Al2Zn3Se6 (R3) was studied in HSE, where its calculated band gap equals 2.84 eV.
Experimentally, unstrained AgO4I (I41/a) has an optical gap of 1.69 eV (powder, direct, UV-vis diffuse reflectance). AgO4I (I-42m) (-2% biaxial strain in the (001) plane) was studied in DFT-LDA (remark: doubtful: so small a gap may close between the k-points), where its calculated band gap equals 0.05 eV.
PtNiS2 (Pmmm) was studied in HSE, where its calculated band gap equals 0.96 eV.
CaCs2Br4 (Pbam) was studied in DD-r²SCANH with spin-orbit coupling, where its calculated band gap equals 6.94 eV.
Within GGA-PBEsol, SbBN2 (P-4m2) (on the lattice of AlBN2) is found to have a calculated band gap of 0.00 eV.
Measurements on bulk ZrSSe (alloy, P-3m1) find a band gap of 1.32 eV (optical absorption). A nanosheet of ZrSSe (C2/m) (2 layers) was studied in PBE+D3(BJ), where its calculated band gap equals 0.39 eV.
Ta2KRbO6 (Cm) was studied in DD-r²SCANH with spin-orbit coupling, where its calculated band gap equals 4.30 eV.
Within GW (G0W0@PBE), In3AlO6 (R3) is found to have a calculated band gap of 2.81 eV.
α-CsReO4 (I41/amd) was studied in HSE, where its calculated band gap equals 5.70 eV.
Within HSE, Ti2PbCaO6 (Pmc2_1) is found to have a calculated band gap of 3.35 eV.
Ga9Ni7 (R3) was studied in GGA-PBE, where its calculated band gap equals 0.00 eV.
RbN3 (P4/mmm) was studied in PBEsol0, where its calculated band gap equals 5.67 eV.
In the lab, ZrO2 (P42/nmc) shows a band gap of 5.8 eV (tetragonal). ZrO2 (P42/nmc) was studied in GW (G0W0@PBE), where its calculated band gap equals 5.54 eV.
Li2BeSiS4 (I-4) was studied in r²SCAN, where its calculated band gap equals 3.68 eV.
SnTl2Na (P4/mmm) was studied in r²SCAN, where its calculated band gap equals 0.00 eV.
MoW2VC4 (Pmm2) was studied in r²SCAN, where its calculated band gap equals 0.00 eV.
ZrMoN (P3m1) was studied in GGA-PBEsol, where its calculated band gap equals 0.00 eV.
Within GGA-PBE, ZnZr2NiIn (Cmmm) is found to have a calculated band gap of 0.00 eV.
In experiments on HfTiO4 (orthorhombic, Pbcn), the optical gap is 3.42 eV (film, annealed, indirect allowed transition, XPS Hf:Ti 0.38:0.62, optical absorption). HfTiO4 (I41/amd) (on the lattice of HfSiO4) was studied in GGA-PBEsol, where its calculated band gap equals 4.08 eV.
Within rev-vdW-DF2, Na2HgO2 (I4/mmm) is found to have a calculated band gap of 1.65 eV.
In experiments on GaAs (F-43m), the band gap is 1.42 eV (300 K, bulk). zinc-blende GaAs was studied in r²SCAN, where its calculated band gap equals 0.96 eV.
AlGa2BAs4 (Pm) (+1.5% uniaxial strain along [100], other dimensions held) was studied in PBEsol0, where its calculated band gap equals 1.79 eV.
Within DD-r²SCANH with spin-orbit coupling, Ca2GaTaO6 (P21/c) is found to have a calculated band gap of 7.04 eV.
Within HSE, Suzuki-type MgNa6Cl8 is found to have a calculated band gap of 6.66 eV.